Simulation summary

Task: estimate the DFT (LDA) result for Al$_3$BN$_4$ (P$\bar{4}$3m, No. 215).
Answer: minimum optical phonon frequency ω$_{min}$ at the Γ point (imaginary modes negative) 338.2 cm-1, orientationally averaged electronic relative permittivity ε$_r$,∞ 4.784, direction-averaged n(0) 2.187 and refractive index difference n$_e$ − n$_o$ 0.000

Task: estimate the DFT-r2SCAN result for Ba$_2$GaIr$_2$ (C2/c, No. 15).
Answer: absorptive part of the interband relative permittivity at 0.5 eV 18, absorptive part of the interband relative permittivity at 0.75 eV 22, absorptive part of the interband relative permittivity at 1 eV 18, absorptive part of the interband relative permittivity at 1.25 eV 18, absorptive part of the interband relative permittivity at 1.5 eV 18 and absorptive part of the interband relative permittivity at 2 eV 17

Task: estimate the DFT-r2SCAN result for Lu$_5$OSi$_3$ (I4/mcm, No. 140).
Answer: Lu 5d projected DOS at the Fermi level (states/eV per Lu atom) 0.74, Lu 4f projected DOS at the Fermi level (states/eV per Lu atom) 0.002, Si 3p projected DOS at the Fermi level (states/eV per Si atom) 0.096 and O 2p projected DOS at the Fermi level (states/eV per O atom) 0.046

Q: What does DFT-r2SCAN give for Ag$_4$SrZn$_2$ (I4/mmm, No. 139)?
A: The absorptive part of the interband relative permittivity at 3 eV is 5.1 and the absorptive part of the interband relative permittivity at 5 eV is 4.2.

Task: estimate the r2SCAN + spin-orbit coupling result for negative charge carriers (e⁻) in LiMoO$_4$Rb (Cc, No. 9) (remark: The electrons are so heavy that they may hop rather than move in bands, which the calculation assumes).
Answer: S (300 K, doping 1e+18 cm⁻³) -768 μV/K, S (300 K, doping 1e+19 cm⁻³) -569 μV/K, S (300 K, doping 1e+20 cm⁻³) -371 μV/K and S (300 K, doping 1e+21 cm⁻³) -170 μV/K

Q: What does MACE-MPA-0 (machine-learned potential) give for AuC$_4$CuRb$_2$ (Pmmm, No. 47) (at 0.5 GPa)?
A: The minimum optical phonon frequency ω$_{min}$ at the Γ point (imaginary modes negative) is 34.05 cm-1.

Q: What does r2SCAN+rVV10 give for PS$_2$Se$_2$Y (P$\bar{1}$, No. 2) (at 600 K)?
A: The median v$_g$ of heat-carrying phonons along the κ$_{max}$ direction is 1.7 km s⁻¹ and the κ-weighted median phonon lifetime for transport along the most conductive direction is 6.6 ps.

Q: What does G0W0 from r2SCAN (with r2SCAN's spin-orbit coupling added) give for AsBePSn (Cc, No. 9)?
A: The theoretical lowest direct G₀W₀ quasiparticle gap including SOC is 1.66 eV and the theoretical ΔE$_g$ (direct minus fundamental, SOC-corrected G0W0) is 0.12 eV.

Q: What does DFT-r2SCAN give for GaSi$_3$V$_{12}$ (Pmmm, No. 47)?
A: The spontaneous magnetization is 0.22 T and the Fermi-level spin polarization is -40 %.

Q: What does DFT-PBEsol give for K$_2$PdS$_2$ (Cmc2$_1$, No. 36)?
A: The electron effective mass m* is 0.74 mₑ.

Q: What does DFT-r2SCAN give for URhGa5 (P4/mmm, no. 123)?
A: The volume per atom is 17.6 Å³ per atom.

Q: What does DFT-HSE06 give for interstitial F in hexagonal La2O3 (P-3m1) (remark: further charges may be stable)?
A: The E(+2/+1) - E$_{VBM}$ is 0.63 eV, the E$_{CBM}$ - E(+2/+1) is 4.65 eV, the E(+1/-1) - E$_{VBM}$ is 1.50 eV and the E$_{CBM}$ - E(+1/-1) is 3.78 eV.

Task: estimate the r2SCAN+rVV10 result for a Ni$_3$Si (100)/Cu (100) junction, coincidence cell 2.
Answer: work of interfacial separation 5.00 J/m2, shortest interatomic distance across the interface 2.48 angstrom and work function difference (Ni$_3$Si minus Cu) 0.363 eV

Q: What does r2SCAN + spin-orbit coupling give for negative charge carriers (e⁻) in O$_5$Ta$_2$ (C2/m, No. 12)?
A: The max. power factor/τ (Seebeck magnitude ≥ 100 μV/K, T = 300 K) is 6.9 ×10¹⁰ W/(m K² s).

Q: What does DFT-HSE06 give for Ti3Pd4As4 (Pm)?
A: The theoretical energy band gap is 0.00 eV.

Q: What does DFT-r2SCAN give for VZn$_2$ (I4/mmm, No. 139)?
A: The average formation energy E$_f$ for a vacancy set is 1.51 eV.

Task: estimate the r2SCAN+rVV10 shifted to the HSE06 gap result for Ba$_3$OSb$_4$ (P2$_1$/c, No. 14).
Answer: theoretical absorption onset relative to the band gap 0.08 eV, optical absorption edge at 10 μm⁻¹ (direct transitions only) 1.37 eV, α at 589 nm (direct transitions only) 31 per μm and ideal solar cell efficiency for a 0.5 μm thick absorber with direct absorption only 22.7 %

Task: estimate the DFT-r2SCAN result for La2Ni2Ge (Immm).
Answer: reflectance at 450 nm 53 %, reflectance at 550 nm 53 %, reflectance at 633 nm 52 % and reflectance at 650 nm 53 %

Q: What does DFT-r2SCAN give for HfOZr (P3m1, No. 156)?
A: The N(E$_F$) including spin-orbit coupling is 0.24 per eV per atom and the cohesion energy calculated with SO coupling is 6.70 eV per atom.

Task: estimate the DFT-r2SCAN result for Mg2Au6Sn (C2/m).
Answer: Au 5d orbital occupancy per atom 9.8, Au 5d-band center vs. E$_F$ (occupied states) -4.76 eV, Sn 5s orbital occupancy per atom 1.7, Sn 5s-band center vs. E$_F$ (occupied states) -7.42 eV, Sn 5p orbital occupancy per atom 3.0 and Sn 5p-band center vs. E$_F$ (occupied states) -4.20 eV

Task: estimate the r2SCAN+rVV10 result for Cl$_4$K$_2$O$_2$Pu (C2/m, No. 12).
Answer: nearest-neighbour bond length d(Pu–O) 1.74 angstrom, nearest-neighbour bond length d(Pu–Cl) 2.67 angstrom and nearest-neighbour bond length d(K–Cl) 3.18 angstrom

Q: What does r2SCAN+rVV10 give for BiRhSe (P213)?
A: The magnetic moment per atom is 0.00 μB per atom.

Q: What does r2SCAN+rVV10 give for H$_6$N$_2$RbSe (C2/c, No. 15)?
A: The bare Drude plasma energy is 2.56 eV, the smallest eigenvalue of the unscreened plasma frequency tensor is 0.02 eV, the lowest plasmon energy is 2.11 eV, the interband absorption onset energy is 2.52 eV, the optical transparency window width ΔE above the plasmon is 0.41 eV and the solar absorptance of an opaque sample is 73 %.

Task: estimate the r2SCAN+U result for CaFeO$_2$ (P$\bar{4}$2$_1$m, No. 113).
Answer: avg. on-site spring constant k of Ca 129 N/m, avg. on-site spring constant k of Fe 186 N/m and avg. on-site spring constant k of O 151 N/m

Q: What does DFT-r2SCAN give for CInNbTi (P$\bar{6}$m2, No. 187)?
A: The In 5p orbital occupancy per atom is 2.2, the In 5p-band center vs. E$_F$ (occupied states) is -3.13 eV, the C 2p orbital occupancy per atom is 3.2 and the C 2p-band center vs. E$_F$ (occupied states) is -4.08 eV.

Task: estimate the r2SCAN with HSE06 band edges result for V$_\text{P}$ in CdGe$_2$P$_4$Zn (I$\bar{4}$, No. 82).
Answer: E(+1/0) - E$_{VBM}$ 0.47 eV, E$_{CBM}$ - E(+1/0) 1.38 eV, E(0/-1) - E$_{VBM}$ 0.75 eV and E$_{CBM}$ - E(0/-1) 1.10 eV

Q: What does HSE06+D3 give for MnPo (F-43m)?
A: The theoretical lowest direct bandgap is 2.25 eV, the theoretical energy gap including spin-orbit interaction is 1.82 eV and the theoretical density is 6.57 g/cm³.

Experimentally, Cu5Sn2S7 (C2) has a volume of 19.59 Å³/atom (293 K, diffraction).
Q: What does DFT-r2SCAN give for Cu5Sn2S7 (C2)?
A: The volume per atom is 19.5 Å³ per atom.

Task: estimate the HSE06 + spin-orbit coupling result for p-type carriers in Al$_2$Cl$_8$Mg (C2/c, No. 15) (remark: The holes are so heavy that they may hop rather than move in bands, which the calculation assumes).
Answer: S (600 K, doping 1e+18 cm⁻³) 804 μV/K, S (600 K, doping 1e+19 cm⁻³) 606 μV/K, S (600 K, doping 1e+20 cm⁻³) 407 μV/K and S (600 K, doping 1e+21 cm⁻³) 209 μV/K

Q: What does DFT-HSE06 give for Nb on Zr's site in La2Zr2O7 (C2/m)?
A: The E(+1/0) - E$_{VBM}$ is 4.49 eV, the E$_{CBM}$ - E(+1/0) is 1.14 eV, the E(0/-1) - E$_{VBM}$ is 5.24 eV and the E$_{CBM}$ - E(0/-1) is 0.40 eV.

Q: What does DFT-r2SCAN give for CoNiSb$_4$ (P2/m, No. 10)?
A: The bare Drude plasma energy is 3.99 eV, the smallest eigenvalue of the unscreened plasma frequency tensor is 2.96 eV, the lowest plasmon energy is 17.40 eV, the solar absorptance of an opaque sample is 44 %, the visible transmittance T$_{vis}$ at a film thickness of 10 nm is 14 % and the spectral width of the indefinite-permittivity range is 0.00 eV.

Q: What does DFT-r2SCAN give for Ti2Pd2Zn (P4/mbm)?
A: The absorptive part of the interband relative permittivity at 3 eV is 8.8 and the absorptive part of the interband relative permittivity at 5 eV is 13.